Computed values

Task: estimate the HSE06 result for MgSn5 in P-62m (+2.25% uniaxial strain along [0001]).
Answer: volume per atom 26 A^3/atom

Task: estimate the r2SCAN result for ZrTa2C2 in Immm.
Answer: volume per atom 14 A^3/atom

Task: estimate the PET-OMat-S (machine-learned potential) result for Mn2FeGe in F-43m.
Answer: volume per atom 12 A^3/atom

Q: What does PET-OMAD-S (machine-learned potential) give for GaAl3N3As in P3m1 (-0.8% biaxial strain in the (0001) plane)?
A: The volume per atom is 13 A^3/atom.

Q: What does r2SCAN+rVV10 give for RaCeAgSe3 in Cmcm?
A: The volume per atom is 29 A^3/atom.

Task: estimate the PBEsol result for PtPdSb4 in Fd-3m.
Answer: volume per atom 23 A^3/atom

Task: estimate the PBEsol result for wurtsalt ZnZrN2.
Answer: volume per atom 12 A^3/atom

Q: What does CHGNet 0.3.0 (machine-learned potential) give for Ti6O in P-31m (-1% uniaxial strain along [0001])?
A: The volume per atom is 16 A^3/atom.
Measurements on unstrained Ti6O (P-31m) find a volume of 15.43 Å³/atom (diffraction).

Task: estimate the r2SCAN+rVV10 result for Sc2GeS5 in C2/m.
Answer: volume per atom 22 A^3/atom

Q: What does r2SCAN+rVV10 give for Au3HfTe4 in P-43m?
A: The volume per atom is 29 A^3/atom.

Q: What does GFN1-xTB (tight binding) give for Si3GeSn2 in I-4m2?
A: The volume per atom is 26 A^3/atom.

Task: estimate the r2SCAN result for YZr8N9 in I4/mmm.
Answer: volume per atom 12 A^3/atom

Task: estimate the r2SCAN result for ordered Mg0.5Zn0.5O in I-42d.
Answer: volume per atom 12 A^3/atom

Task: estimate the r2SCAN result for NiAs-type BeTe in P6_3/mmc (at 10 GPa).
Answer: volume per atom 17 A^3/atom

Q: What does Stillinger-Weber (force field) give for ordered Hg0.25Zn0.75Te0.5S0.5 in Cm?
A: The volume per atom is 25 A^3/atom.

Q: What does r2SCAN+rVV10 give for SmSBr in Pmmn?
A: The volume per atom is 30 A^3/atom.

Q: What does r2SCAN give for Fe3Rh4Sn in P4/mmm?
A: The volume per atom is 14 A^3/atom.

Q: What does r2SCAN give for Fe2Rh6Pt in C2/m?
A: The volume per atom is 14 A^3/atom.

Task: estimate the PBEsol result for Na2La4Ta2S11O in P1.
Answer: volume per atom 22 A^3/atom

Task: estimate the r2SCAN result for LiSr2US5 in Cmc2_1.
Answer: volume per atom 24 A^3/atom

Task: estimate the OFR2 result for L11 PtCu (-1.6% biaxial strain in the (10-10) plane).
Answer: volume per atom 13 A^3/atom

Q: What does HSE06 give for ordered Cu2Sn0.5Si0.5S3 in Cm?
A: The volume per atom is 19 A^3/atom.

Task: estimate the r2SCAN+rVV10 result for Cu2Au2Se7 in P-1.
Answer: volume per atom 25 A^3/atom

Task: estimate the HSE12 result for Al4AsS3 in I4/mmm.
Answer: volume per atom 17 A^3/atom

Q: What does r2SCAN+U+rVV10 give for Rb7Mn2I11 in P1?
A: The volume per atom is 44 A^3/atom.

Task: estimate the LDA result for Pb3C2Ge in Imm2.
Answer: volume per atom 21 A^3/atom

Task: estimate the SCAN result for AlB2-type ZrB2 in P6/mmm (-3% uniaxial strain along [1-100]).
Answer: volume per atom 10 A^3/atom
Experimentally, unstrained ZrB2 (P6/mmm) has a volume of 10.18 Å³/atom (diffraction).

Task: estimate the r2SCAN result for La2MgCu in P4/mmm.
Answer: volume per atom 28 A^3/atom

Task: estimate the PBEsol result for LaAl4Si3 in P-3.
Answer: volume per atom 21 A^3/atom

Task: estimate the r2SCAN+U result for Ba3MnAsF5 in P6_3mc.
Answer: volume per atom 22 A^3/atom

Q: What does LDA give for ZrNbC2 in P-6m2 (at 5 GPa)?
A: The volume per atom is 11 A^3/atom.

Task: estimate the HSE06 result for ordered Sc0.75Al0.25N in Pm-3m.
Answer: volume per atom 11 A^3/atom